Within r2SCAN+rVV10, InSb2Te4 (space group Cmcm) is found to have an imaginary part of the interband dielectric function at 3 eV of 15 and an imaginary part of the interband dielectric function at 5 eV of 3.7.
orthorhombic HfTe6Cl6 (space group Pbcm, orthorhombic) was studied in r2SCAN+rVV10 shifted to the HSE06 gap, where its theoretical excess of the optical onset over the energy gap equals 0.08 eV, its E_onset (direct absorption, α = 10/μm) equals 1.98 eV, its α_dir(589 nm) equals 18 per μm and its ideal solar cell efficiency for a 0.5 μm thick absorber with direct absorption only equals 23.4 %.
Within r2SCAN+rVV10, monoclinic CsInP2Se7 (space group C2, monoclinic) is found to have an average atomic basin volume of cesium from Bader analysis of 38.9 Å3, an average atomic basin volume of indium from Bader analysis of 17.0 Å3, an average atomic basin volume of phosphorus from Bader analysis of 15.0 Å3 and an average atomic basin volume of selenium from Bader analysis of 34.3 Å3.
Within r2SCAN, cubic barium titanium ruthenium oxide (Ba2TiRuO6) (space group Fm-3m, cubic) is found to have a bulk/shear modulus ratio of 1.73, a compressional wave velocity of 6.94 km s⁻¹, a shear-wave speed cs of 3.96 km s⁻¹, a vm of 4.41 km s⁻¹, a Debye temperature θD of 561 K and a κL,min of 1.5 W m⁻¹ K⁻¹.
BaPtAl (space group Pnma) was studied in r2SCAN, where its EFG Vzz (Ba) equals -3.77 ×10²¹ V/m², its electric field gradient asymmetry η at the barium nucleus equals 0.73, its Ba quadrupolar coupling constant CQ (absolute value) equals 21.5 MHz, its maximum barium nuclear quadrupole resonance (NQR) frequency equals 11.7 MHz, its EFG Vzz (Al) equals 2.65 ×10²¹ V/m² and its electric field gradient asymmetry η at the aluminum nucleus equals 0.07.
A (110)-oriented surface of orthorhombic Sb6O7(SO4)2 (space group Ccc2, orthorhombic) (top layer a half layer of O, then S (out of OS), O, O (out of OS), O, Sb, a half layer of O and Sb) was studied in r2SCAN, where its theoretical Eg(surface) equals 3.14 eV.
tetragonal barium yttrium boride (Ba2YB18) (space group P4/mmm, tetragonal) was studied in r2SCAN, where its bulk elastic modulus equals 161 GPa.
A neutral hydrogen vacancy in a sheet of YHBrI (36-atom simulation cell) was studied in HSE06, where its separation of the outermost nuclei along the surface normal equals 4.031 Å, its average outward displacement of the defect's nearest neighbors equals 0.066 Å and its max. displacement of host atoms equals 0.066 Å.
fcc Au(111)/orthorhombic SiSe2(110), coincidence cell 4 was studied in r2SCAN+rVV10, where its shortest nearest-neighbour distance across the interface equals 2.77 Å and its interface dipole (ID) equals 0.906 eV.
Within r2SCAN+rVV10, cubic strontium gold antimonide (Sr2AuSb) (space group Fm-3m, cubic) is found to have a bulk elastic modulus of 43 GPa.
Within PBEsol, hexagonal CsPbCO3F (space group P-6m2, hexagonal) is found to have a formation energy per atom of -1.8 eV/atom.
Within r2SCAN, orthorhombic Sc-Ir-Ga compound ScIrGa2 (space group Cmcm, orthorhombic) (under 6 GPa) is found to have a lattice constant a of 4.180 Å, a lattice constant b of 9.541 Å, a length of lattice vector c of 6.423 Å, a ρ_calc of 9.766 g/cc, an average distance from each atom to its closest neighbor of 2.566 Å and a d_min(Ir–first shell) of 2.512 Å.
tetragonal barium manganese silver phosphide (BaMnAgP) (space group P4/nmm, tetragonal) was studied in r2SCAN, where its bulk elastic modulus equals 45 GPa.
orthorhombic La-Co-In compound La7Co2In3 (space group Cmmm, orthorhombic) was studied in r2SCAN, where its ρ_calc equals 6.64 g/cc.
Within r2SCAN+rVV10, amorphous Si62Al38 oxynitride with 56% N (remark: a learned potential made the glass) is found to have a volumetric mass density of 2.947 g/cc, a Young's modulus (Y) of 185.306 GPa, an average cation coordination number of 4.100, a mean nearest-neighbour bond distance of 1.763 Å and an energy of formation from the elements of -1.916 eV/atom.
YAg2 (space group I4/mmm) was studied in r2SCAN, where its Drude plasma energy equals 4.6 eV, its root mean square electron velocity on the Fermi surface equals 0.66 ×10⁶ m/s, its ħω_ln equals 11 meV, its α²F(ω)/ω-weighted RMS phonon energy equals 14 meV, its λ⟨ω²⟩ equals 36 meV² and its λ-weighted median phonon energy equals 11 meV.
A (110)-oriented surface of cubic sodium barium rhenium oxide (NaBa2ReO6) (space group Fm-3m, cubic) (top layer 2 O, then NaBa2ReO2, from the bulk band edges) was studied in HSE06, where its surface electron affinity equals 3.2 eV.
Within r2SCAN with HSE06 band edges, oxygen at the arsenic position in monoclinic MgSiAsP (space group Cc, monoclinic) (at the defect's most favorable μ limit) is found to have a ΔEf(q = +1) with the Fermi energy at the VBM of 1.58 eV, a ΔEf(q = 0) with the Fermi energy at the VBM of 2.34 eV and a ΔEf(q = -1) with the Fermi energy at the VBM of 3.60 eV.
Within r2SCAN+rVV10, ZnInSbTe (space group R3m) is found to have a magnetic moment per atom of 0.0 μ_B/atom.
Within r2SCAN, Li6CaCl8 (space group Fm-3m) is found to have a mean net atomic charge of Li from Bader analysis of 0.92 e, a mean net atomic charge of Ca from Bader analysis of 1.55 e and a mean net atomic charge of Cl from Bader analysis of -0.88 e.
BiSbO3 (space group P21212) was studied in r2SCAN, where its ρ_calc equals 7.15 g/cc and its cohesive energy equals 4.02 eV/atom.
Within MACE-MPA-0 (machine-learned potential), orthorhombic vanadium tin oxide (V3SnO8) (space group Immm, orthorhombic) (remark: doubtful: the cell and its end members may not have kept one structure) is found to have a mixing energy relative to SnO2 and VO2 in the P42/mnm structure of 16.45 meV atom⁻¹.
Within r2SCAN + spin-orbit coupling, LaIrSi (space group P4/nmm) is found to have a spin splitting of the valence band of 0.00 meV, a valence-band linear Rashba/Dresselhaus spin-splitting coefficient of 0.00 eV Å, a conduction-electron spin splitting of 0.00 meV and a conduction-band spin-splitting coefficient α of 0.00 eV Å.
Within r2SCAN with HSE06 band edges, nickel at the gallium position in tetragonal Ga2SiSe (space group I-42d, tetragonal) (at the defect's most favorable μ limit) (remark: further charges may be stable) is found to have a ΔEf(q = 0) with the Fermi energy at the VBM of 2.43 eV, a ΔEf(q = -1) with the Fermi energy at the VBM of 3.21 eV, a ΔEf(q = -2) with the Fermi energy at the VBM of 4.53 eV and a ΔEf(q = -3) with the Fermi energy at the VBM of 6.39 eV.
orthorhombic Ca-Zn compound CaZn2 (space group Imma, orthorhombic) was studied in OFR2, where its C33 equals 77.2 GPa, its C44 equals 25.6 GPa and its C66 equals 19.2 GPa.
Within r2SCAN, hexagonal lanthanum manganese iron sulfide (La3MnFeS7) (space group P63, hexagonal) is found to have a shear modulus G of 29 GPa and a Young's modulus (Y) of 75 GPa.
Within r2SCAN, tetragonal Sc-Hf-Zr compound Sc9Hf2Zr (space group P4/mmm, tetragonal) is found to have a C11 of 103 GPa, a C12 of 32.9 GPa, a C13 of 54.3 GPa, a C33 of 85.0 GPa, a C44 of 44.4 GPa and a C66 of 49.6 GPa.
Within r2SCAN, rhombohedral cadmium gallium tin oxide (CdGa2SnO6) (space group R3, rhombohedral) is found to have a volume of 11 Å³/atom.
orthorhombic barium gallium germanide (Ba3GaGe3) (space group Imm2, orthorhombic) was studied in r2SCAN, where its superconducting pairing gap equals 0.32 meV, its superconducting gap spread equals 79 %, its London length λL equals 100 nm, its coherence length in the superconducting state equals 170 nm, its Sommerfeld constant γ including the electron-phonon factor (1 + λ) equals 10 mJ/(K² mol of formula units) and its density of states at the Fermi level for both spins equals 0.37 per eV per atom.
orthorhombic C6H13ClN2 (space group Cmc21, orthorhombic) was studied in r2SCAN+rVV10, where its volume equals 8 Å³/atom. Experimentally, it has a volume of 8.37 Å³/atom (120 K, diffraction).
Within r2SCAN+rVV10, the interface between CuPd(110) and NbSi2(0001) (remark: this method failed its lab check) is found to have a separation work of 4.13 J/m², a W_adh (upper limit 2 × metal surface energy) of 3.90 J/m² and a Young contact angle θY of 0 °.
rock-salt HgPo was studied in HSE06+D3, where its theoretical E_gap equals 0.0 eV.